Computed values

| compound | symmetry | case | method | remark | result | expt. |
|---|---|---|---|---|---|---|
| hexagonal Fe2Mo3O8 | P63mc, No. 186 | lattice parameters and atomic positions from r2SCAN+U | HSE06 hybrid DFT | - | calculated band gap E_g 1.95 eV | band gap 1.08 eV (300 K, ellipsometry) |
| chalcopyrite-type zinc silicon phosphide | - | - | HSE06 with spin-orbit coupling where it matters, at 300 K | - | electron density-of-states effective mass (HSE06) 0.42 m0 | - |
| LaCuAlGe2 | I-4m2 | - | r2SCAN meta-GGA | - | Re(ε) at 633 nm 1.9; ε″(633 nm) 24 | - |
| hexagonal La3RhGa3Ge2 | P-62m, No. 189 | - | r2SCAN meta-GGA | metallic, and in good metals electrons carry most of the heat | B/G ratio 1.86; v_l 4.18 km s⁻¹; transverse sound velocity 2.34 km s⁻¹; Debye sound velocity v_D 2.60 km s⁻¹; Debye temperature 274 K; κ_min 0.62 W/m·K | - |
| tetragonal LaIrSiN | P4/nmm | Bi atom occupying an Ir lattice site, substitution level 1/8 | HSE06 hybrid DFT | - | substitutional energy 5.64 eV | - |
| NbS2/monolayer SnSe contact | - | - | r2SCAN+rVV10 with HSE06 band edges | this method failed a lab check: a barrier's change between two contacts, against spectra | E_c − E_F at the interface 1.539 eV; E_F − E_v at the interface 0.006 eV | - |
| Mn2VO5 | C2/c | at 300 K | r2SCAN+U | - | upper cut-off frequency enclosing 50% of the integrated spectral thermal conductivity κ(ω) 78 cm-1; upper cut-off frequency enclosing 90% of the integrated spectral thermal conductivity κ(ω) 286 cm-1 | - |
| Cs3Np3ZrSe8 | R-3m | - | r2SCAN+rVV10 | - | μ_0M_s 0.27 T | - |
| monoclinic CrVS3 | P21/m, No. 11 | - | r2SCAN meta-GGA | - | root-mean-square displacement of Cr along one axis at 0 K 0.041 Å; root-mean-square displacement of V along one axis at 0 K 0.044 Å; root-mean-square displacement of S along one axis at 0 K 0.048 Å | - |
| monoclinic Be4Mg2SeTe5 | Cm, No. 8 | pressure: 1 GPa | HSE06 hybrid DFT | - | calculated minimum direct band gap 2.972 eV | - |
| orthorhombic lithium dihydrogen phosphite (LiH2PO3) | Pna21, No. 33 | (100) surface plane, terminated by O over Li | r2SCAN meta-GGA | - | occupied surface-state energy referenced to the valence band top 0.15 eV; isotropic part of the surface stress tensor (positive for tension) -0.1 N/m | - |
| film of ferroelectric orthorhombic ZrO2(110) on cubic Y2O3(110) | - | - | r2SCAN+rVV10 with HSE06 band edges | - | valence band discontinuity ΔE_v (positive if higher in ZrO2) 0.367 eV; conduction band discontinuity ΔE_c (positive if higher in ZrO2) 0.190 eV | - |
| rhombohedral TlCd2SbO6 | R3, No. 146 | - | HSE06 hybrid DFT | - | calculated band gap E_g 1.48 eV | - |
| tetragonal pentavanadium trisilicide | - | - | r2SCAN meta-GGA | - | volumetric mass density 5.48 g/cm^3; formation energy with respect to competing phases -74 meV/atom; E_coh per atom 5.28 eV atom⁻¹; electronic density of states at the Fermi level N(E_F) 0.58 per eV per atom | density 5.3 g/cm³ (D8m) |
| trigonal Ca4V2O9 | P-3c1, No. 165 | - | r2SCAN meta-GGA | - | E_above_hull 125 meV/atom; E_coh per atom 5.86 eV atom⁻¹; volumetric mass density 3.61 g/cm^3 | - |
| tetragonal Ti3HfCu2 | P4/mmm, No. 123 | constrained to the Sc3HfCu2 lattice | DFT (PBEsol) | - | ρ × λ (directional average) 14.25 10⁻¹⁶ Ω m²; ρλ perpendicular to the c-axis 11.68 10⁻¹⁶ Ω m²; ρλ product along [001] 25.50 10⁻¹⁶ Ω m² | - |
| amorphous Te-Sb-S-Ge (28 at.% Sb, 25 at.% S and 10 at.% Ge, balance Te) | - | - | r2SCAN+rVV10 | a learned potential made the glass | gravimetric density 5.034 g/cm^3; modulus of elasticity 21.0 GPa; mean number of nearest neighbours 2.58; avg. bond length 2.655 Å; E_form -0.0843 eV atom⁻¹ | - |
| triclinic Er2MnC4 | P-1, No. 2 | - | r2SCAN meta-GGA | - | average Er Bader charge 1.82 e; average Mn Bader charge 0.86 e; average C Bader charge -1.12 e | - |
| trigonal CeVI6 | P-31m, No. 162 | - | HSE06 hybrid DFT | - | calculated minimum direct energy gap 0.58 eV | - |
| monoclinic LuY3O6 | C2, No. 5 | - | r2SCAN meta-GGA | signs depend on the cell's orientation | SHG coefficient d23 0.19 pm/V; SHG coefficient d22 -0.12 pm/V; SHG coefficient d16 -0.10 pm/V; SHG coefficient d14 0.00 pm/V | - |
| Gd2Cu2O2SeS | P4mm | - | r2SCAN meta-GGA | - | electron DOS effective mass 0.25 m0; N_C (300 K) 3.1e+18 per cm³; energy offset of the next same-spin conduction band 0.30 eV; ΔE from CBM to opposite-spin CBM 0.11 eV; effective mass of holes 0.99 m0; m_dh* 2.4 m0 | - |
| orthorhombic RuIrO4 | Cmmm, No. 65 | - | r2SCAN meta-GGA | may be too low, without LO-TO splitting | largest phonon frequency in the Brillouin zone 737 cm-1 | - |
| hexagonal ZrSiC2 | P63mc, No. 186 | - | DFT-LDA | - | ΔH_f 0.01 eV atom⁻¹ | - |
| MgHg2S3 | Imm2 | interstitial S, in the growth that favours it most | r2SCAN+rVV10 with HSE06 band edges | - | defect formation energy with E_F halfway between the VBM and CBM 1.11 eV | - |